SrLa2SnN4 (Cmcm, No. 63) / r2SCAN / shear modulus G: 42.9 GPa / modulus of elasticity in tension: 113 GPa / Poisson's ratio ν: 0.32 / mass density: 6.15 g/cm3 / bulk modulus under hydrostatic loading: 102 GPa / A^U: 1.4
HfWTi2Si4 (Pmm2, No. 25) / PBEsol / cell volume per atom: 15.3 A^3/atom
Ti2CoRuPt2Al2 (C222, No. 21) / r2SCAN (remark: doubtful: the cell and its end members may not have kept one structure) / ΔE_mix vs. I-4m2 TiCoPtAl and I-4m2 TiRuPtAl: -27.61 meV per atom
ordered In0.5Al0.5Sb (R3m, No. 160) / r2SCAN / refractive index n⊥ for polarisation normal to c: 3.462 / refractive index nc (E ∥ c): 3.474
Y2Sn3Sb (I41/amd, No. 141), Sb-121 Moessbauer spectrometry / r2SCAN / Sb Mössbauer isomer shift with respect to InSb: -0.28 mm/s / eQV_zz(Sb): 10.27 mm/s / Sb-site Vzz: -23.4 ×10²¹ V/m² / ηQ(Sb): 0.00
ZnWF6 (R-3) / r2SCAN / softest optical mode frequency at q = 0 (negative if unstable): 119.5 cm⁻¹
magnesium metagermanate (MgGeO3) (P21/m, No. 11), +1.5% uniaxial strain along [010] / r2SCAN / direction-averaged hole mass mh (harmonic mean): 3.135 m_e
Ir2AlB2 (I4/mmm) / r2SCAN / mean Bader basin volume V_Bader of Ir: 19.7 Å³ / mean Bader basin volume V_Bader of Al: 4.9 Å³ / mean Bader basin volume V_Bader of B: 6.1 Å³
strontium sulfide (100)/Sr2ZnN2(001) heterostructure / r²SCAN+rVV10 with HSE06 band edges / band offset VBM(film) − VBM(substrate): -2.30 eV / band offset CBM(film) − CBM(substrate): -0.500 eV
TiVCrFe (P4mm) / r2SCAN / cell volume per atom: 13.2 A^3/atom
Al3P2As (Pmm2) / r2SCAN / direction-averaged hole mass mh (harmonic mean): 0.425 m_e
NbNi6Sb (Pmm2, No. 25) / r2SCAN / colour parameter L*: 81 / CIELAB red-green coordinate a*: 1 / b*: 0.00 / CIELAB chroma C*: 1
Sc3Al2Ga2N7 (R3m, No. 160) / PBEsol / E_form: -1.29 eV atom⁻¹
UPS (P4/nmm, No. 129) / r2SCAN / magnetic moment per atom: 0.83 μB per atom; vs experiment: saturation moment per atom 0.3467 μB (5 K, spontaneous moment from easy-axis magnetisation)
Ra2GdSbO6 (Fm-3m) / r2SCAN / magnitude of ms(Gd) with SOC: 6.81 μ_B / net spin moment with SOC: 6.97 μB per formula unit
Zr2W3Re(102) (Pmma, No. 51) / r2SCAN / γ_surf: 3.25 J/m^2
Y2BiSb (I41/amd, No. 141) / r²SCAN+rVV10 / average Bader charge of Y: 1.72 e / average Bader charge of Bi: -1.68 e / average Bader charge of Sb: -1.77 e
Sr3ZnPtO6 (R-3c, No. 167), holes / HSE06 with spin–orbit coupling / (S²σ/τ)_max at T = 300 K: 13 ×10¹⁰ W/(m K² s) / (S²σ/τ)_max at T = 600 K: 12 ×10¹⁰ W/(m K² s) / (S²σ/τ)_max at T = 900 K: 9.6 ×10¹⁰ W/(m K² s)
LiSc2GaH2 (P63/mmc, No. 194) / PBEsol / mass density: 3.47 g/cm3 / energy above the lowest-energy combination of other phases: 267 meV per atom / D(EF): 0.85 per eV per atom
La6MgGe2S14 (P3, No. 143) / HSE06 / calculated Eg (direct): 3.03 eV / calculated fundamental gap including spin–orbit effects: 2.81 eV
ordered Hf0.25Zr0.75Co2 (R3m, No. 160) / r2SCAN / Co–Co nearest-neighbor distance: 2.44 Å / NN Zr–Co separation: 2.86 Å / NN Hf–Co separation: 2.87 Å
C11H9F2NO3 (P21, No. 4) / r²SCAN+rVV10 / calculated E_gap: 4.74 eV
NiIrGe (Pnma, No. 62) / r2SCAN / Fermi-level density of states g(EF) in the presence of SOC: 0.69 per eV per atom
C14H10O2N4 (P-1, No. 2) / r²SCAN+rVV10 / VB1–VB2 splitting: 0.12 eV
dibarium trisilicate (Ba2Si3O8) (P21/c, No. 14) / HSE06 / calculated E_gap: 6.23 eV
Cd4HgSSe4 (R3m) / PET-MAD-S 1.6 (machine-learned potential) / softest optical mode frequency at q = 0 (negative if unstable): 20.10 cm⁻¹
C10H6Cu2N4 (C2/c, No. 15) / HSE06 / calculated E_gap: 2.75 eV
zinc telluride (ZnTe), diffusion of the Ga_{Zn}-V_{Zn} complex, q = -1 / HSE06 / migration barrier for 3D percolation: 1.68 eV / peak energy of the highest guest-atom jump: 1.68 eV
Sc2ZrIr3 (P4/mmm, No. 123) / r2SCAN / energy width ΔE of the hyperbolic window: 0.00 eV / average interband ε₂ between 800 and 2500 nm: 35
barium zinc pyrophosphate (BaZnP2O7) (P-1, No. 2), at 300 K / r2SCAN / single-grain lattice thermal conductivity κl (a axis, 100 nm grain): 1.8 W/m·K / intragranular κ_lat along the b axis (grain size 100 nm): 0.87 W/m·K / intragranular κ_lat along the c axis (grain size 100 nm): 1.4 W/m·K
gallium antimonide (100)/indium phosphide (100) heterostructure, coincidence cell 2 / HSE06 / band offset VBM(film) − VBM(substrate): 1.06 eV
CsLiSrBr4 (P21/m, No. 11) / r²SCAN+rVV10 / mean Bader basin volume V_Bader of Cs: 39.8 Å³ / mean Bader basin volume V_Bader of Li: 3.5 Å³ / mean Bader basin volume V_Bader of Sr: 19.9 Å³ / mean Bader basin volume V_Bader of Br: 41.9 Å³